At the r2SCAN+rVV10 level, MnF5 [P21] shows a calculated least direct gap of 0.37 eV.
According to HSE06 hybrid DFT, MoBr2Cl3 [No. 2] has a calculated least direct gap of 1.12 eV.
At the HSE06 hybrid DFT level, SnHfO4 [No. 65] shows a calculated least direct gap of 4.12 eV and a calculated band gap with spin-orbit coupling of 4.12 eV.
According to r2SCAN meta-GGA, K2HBO2 [No. 36] has a calculated least direct gap of 5.29 eV.
At the HSE06 hybrid DFT level, TaCa2N3 [No. 36] shows a calculated least direct gap of 4.16 eV.
At the HSE06 hybrid DFT level, CaFe2(PO4)2 [C2/c] shows a calculated least direct gap of 3.83 eV.
According to HSE06 hybrid DFT, MgBi2O6 [No. 136] has a calculated least direct gap of 1.04 eV, a calculated band gap with spin-orbit coupling of 1.09 eV and a calculated least direct gap with spin-orbit coupling of 1.09 eV. Experiment gives it a band gap of 1.66 eV (trirutile, powder, UV-Vis diffuse reflectance) and an optical gap of 1.8 eV (diffuse reflectance).
According to r2SCAN meta-GGA, ScRbSiO4 [No. 11] has a calculated least direct gap of 5.06 eV.
According to r2SCAN+U+rVV10, Ti3LiCl8 [No. 8] has a calculated least direct gap of 0.22 eV.
At the DD-r2SCANH level, Si-I (at the r2SCAN geometry) shows a calculated least direct gap of 3.17 eV. When it is measured, the smallest direct gap is 3.5 eV (single crystal, approximate).
At the HSE06 hybrid DFT level, Ba2AgSb [Fm-3m] shows a calculated least direct gap of 0.90 eV, a calculated band gap with spin-orbit coupling of 0.47 eV and a calculated least direct gap with spin-orbit coupling of 0.89 eV.
At the HSE06 hybrid DFT level, Bi2O2(SO3) [Pc] shows a calculated least direct gap of 4.10 eV.
According to HSE06 hybrid DFT, Na3Sc3PaSe8 [R-3m] has a calculated least direct gap of 1.63 eV.
At the HSE06 hybrid DFT level, Ag2YSbSe4 [No. 10] shows a calculated least direct gap of 1.20 eV, a calculated band gap with spin-orbit coupling of 0.37 eV and a calculated least direct gap with spin-orbit coupling of 1.14 eV.
According to HSE06 hybrid DFT, SnCa2ON2 [No. 164] has a calculated least direct gap of 3.55 eV and a calculated band gap with spin-orbit coupling of 3.36 eV.
At the HSE06 hybrid DFT level, Be2YRbF8 [No. 12] shows a calculated least direct gap of 8.88 eV and a calculated band gap with spin-orbit coupling of 8.87 eV.
According to HSE06 hybrid DFT, SrGeO3 [No. 2] has a calculated least direct gap of 5.25 eV and a calculated band gap with spin-orbit coupling of 5.25 eV. Experiment gives SrGeO3 (cubic perovskite, Pm-3m) a smallest direct gap of 3.5 eV and a band gap of 2.8 eV.
At the r2SCAN+U+rVV10 level, Mo3SCl7 [No. 156] shows a calculated least direct gap of 2.84 eV.
According to HSE06 hybrid DFT, HgTeS3 [R3c] has a calculated least direct gap of 2.30 eV and a calculated band gap with spin-orbit coupling of 2.25 eV.
At the r2SCAN+U level, Li2NpO3 [Cmmm] shows a calculated least direct gap of 1.83 eV and a calculated band gap with spin-orbit coupling of 1.80 eV.
At the HSE06 hybrid DFT level, PdAgCl6 [No. 15] shows a calculated least direct gap of 1.30 eV.
According to r2SCAN meta-GGA, HfCs2Ge3O9 [No. 176] has a calculated least direct gap of 4.63 eV and a calculated band gap with spin-orbit coupling of 4.48 eV.
According to HSE06 hybrid DFT, IrCa2O4 [No. 189] has a calculated least direct gap of 1.39 eV.
According to HSE06 hybrid DFT, CuTa2P6O21 [No. 14] has a calculated least direct gap of 4.26 eV and a calculated band gap with spin-orbit coupling of 4.23 eV.